- SrZnSi (space group P63/mmc, no. 194): r2SCAN + SOC (remark: The undoped crystal's own electrons and holes change the coefficient by 10 μV/K or more up to 10²⁰ per cm³ at 300 K, up to 10²⁰ at 600 K and up to 10²¹ at 900 K, and the second set's often at heavier doping and lower temperature too. Those values, of which some even have their sign reversed, hang on the overlap, and on giving electrons and holes the same relaxation time. r2SCAN can close a real gap. HSE06 gives these bands no gap) undoped conductivity over relaxation time (300 K) 64 ×10¹⁸ per Ω m s, undoped conductivity over relaxation time (600 K) 66 ×10¹⁸ per Ω m s, undoped conductivity over relaxation time (900 K) 70 ×10¹⁸ per Ω m s
- NiCo2Ge2 (space group Pmma): DFT (r2SCAN) reflectance at 589 nm 50.91 %, refractive index at 589 nm 2.592, extinction coefficient at 589 nm 2.867, refractive index at 193 nm 1.913, extinction coefficient at 193 nm 2.536
- LaYZn2Ge2 (space group P63/mmc, no. 194): DFT (r2SCAN) resistivity rise at 300 K 0.36 % per K, resistivity at 77 K 6.0 μΩ cm, resistivity of 8nm wire along best of three axes at 300 K 68 μΩ cm, current weighted mean free path at 300 K 14 nm, Drude lifetime at 300 K 26 fs, electronic thermal conductivity by Wiedemann Franz at 300 K 20 W/(m K)
- glassy Se95Sb5: r2SCAN+rVV10 (remark: a learned potential made the glass) density 4.295 g/cm³, Young's modulus 11.734 GPa, mean coordination 2.067, mean bond length 2.402 Å, formation energy 0.066 eV/atom
- Hf3ZrS2Se6 (space group Pm), sheet, 1 layer: rVV10 cleavage energy 0.38 J/m²
- La2Ni4PdSb3 (space group P-4m2): DFT (r2SCAN) resistivity times mean free path along worst axis 48.1 ×10⁻¹⁶ Ω m²
- cubic SrF2: hybrid DFT (HSE06) volume 16.4 Å³ per atom [measured: volume 16.26 Å³/atom (diffraction)]
- SrPtWO6 (space group P312): DFT (r2SCAN) strongest infrared line 487 cm-1, strongest infrared line's intensity 4713 km/mol, total infrared intensity 7761 km/mol, highest polar longitudinal frequency 705 cm-1